crystal & symmetry & case & method & remark & result & measured \\
\hline
cubic Sr₄Al₆PoO₁₂ & I4̄3m & - & r2SCAN & - & theoretical minimum direct band gap 2.84 eV; theoretical band gap with SOC 2.32 eV & - \\
orthorhombic HgGaS₂Cl (010) & Pnnm & - & band alignment in G0W0 (on r²SCAN's bands) & - & E_vac − E_VBM (G0W0, lowest-energy surface) 8.00 eV; E_vac − E_CBM (G_0W_0) 5.52 eV & - \\
orthorhombic La₃BO₃N₂ & Pnma & oxygen-on-nitrogen antisite, Wyckoff position 4c at (0.23, 0.25, 0.53) & r²SCAN with HSE06 band edges & further charges may be stable & (0/+1) level relative to the valence band maximum 2.13 eV; (0/+1) level's depth below the conduction band minimum 0.02 eV & - \\
trigonal V₂O₂(CN₂) & P3̄m1 & - & r2SCAN & - & Pugh's ratio B/G 4.07; P-wave velocity V_P 7.68 km/s; shear wave velocity 3.30 km/s; average sound velocity 3.73 km/s; Debye temperature 513 K; minimum lattice contribution to the thermal conductivity 1.7 W/(m·K) & - \\
Bi2AuNpO8 & P-1 & - & r2SCAN & - & ΔE_hull 50 meV/atom; atomisation energy per atom 4.49 eV atom⁻¹; density 9.11 g/cm³; energy of formation including the spin-orbit interaction -1.525 eV atom⁻¹ & - \\
tetragonal AgGaSe₂(110)/tetragonal AlInP₂(100) [zincblende (110)] interface, lattice match 2 & - & - & r²SCAN+rVV10 with dielectric-dependent hybrid r²SCAN band edges & this method missed its lab check & valence band lineup (AgGaSe₂ measured from AlInP₂) 0.04 eV; conduction band lineup (AgGaSe₂ measured from AlInP₂) -0.73 eV & - \\
NiPt2O6 & P-31m & - & r²SCAN+U & - & F_vib including zero-point energy at 50 K 72 meV/atom; F_vib including zero-point energy at 100 K 71 meV/atom; F_vib including zero-point energy at 200 K 63 meV/atom; F_vib including zero-point energy at 298 K 48 meV/atom; F_vib including zero-point energy at 600 K -32 meV/atom; F_vib including zero-point energy at 1000 K -192 meV/atom & - \\
tetragonal NbV₂Au₂ & I4/mmm & - & r2SCAN & - & ⟨V_Bader⟩(Nb) 17.3 Å3; ⟨V_Bader⟩(V) 12.1 Å3; ⟨V_Bader⟩(Au) 20.0 Å3 & - \\
InGaS3 & Cmc21 & - & r²SCAN+D3(BJ) & - & density 4.188 g/cm³; mean nearest-neighbor separation 2.327 Å; unit-cell edge length a 3.763 Å; unit-cell edge length b 19.23 Å; c 6.154 Å; average nearest-neighbor distance around S (CN = 2) 2.390 Å & a = 3.811, b = 19.06, c = 6.194 Å (on the paper's own axes) \\
m-HfO₂ & - & lanthanum–hydrogen defect pair (La_Hf–Hᵢ) & HSE06 & the host may rearrange around La_Hf–H_i(+2); the host may rearrange around La_Hf(+1) & pairing energy (La_Hf• + Hᵢ• ⇌ (La_Hf-Hᵢ)••, > 0 is attractive) 0.10 eV & - \\
MgSe/In0.9375Al0.0625As0.6875P0.3125 on MgSe(110) & - & - & HSE06 with spin–orbit coupling & this method failed a lab check: barrier for electrons & conduction band lineup (In₀.₉₃₇₅Al₀.₀₆₂₅As₀.₆₈₇₅P₀.₃₁₂₅ measured from MgSe) -0.981 eV & - \\
tetragonal TiV₂Pt₉ & P4/mmm & - & r2SCAN & - & mean net atomic charge of Ti from Bader analysis 1.70 e; mean net atomic charge of V from Bader analysis 1.40 e; mean net atomic charge of Pt from Bader analysis -0.50 e & - \\
Ba2LaNbO6 & C2/m & La on Ba's site & r²SCAN with HSE06 band edges & further charges may be stable & zero-phonon line (ZPL) for hole capture at q = 0 4.10 eV; structural relaxation energy after a defect of charge 0 captures a hole 0.86 eV; mean energy of the phonons coupled to hole capture by a centre of charge 0 75 meV; HR factor S, lower limit (h⁺ capture, charge state 0) 11.4; classical hole capture barrier from the configuration coordinate diagram (initial charge 0) 3.08 eV; peak emission energy E_em for hole capture at charge 0 (if radiative) 3.25 eV & - \\
Ba2MgSi2O7 & P-421m & - & r2SCAN & - & theoretical minimum direct band gap 5.31 eV & - \\
monoclinic UTiSe₄ & P2/m & - & r²SCAN+rVV10 & - & uranium site moment 1.85 Bohr magnetons; titanium site moment 0.22 Bohr magnetons & - \\
PtHg & P4/mmm & (101) surface & PBEsol & - & surface energy 1.00 J m⁻² & - \\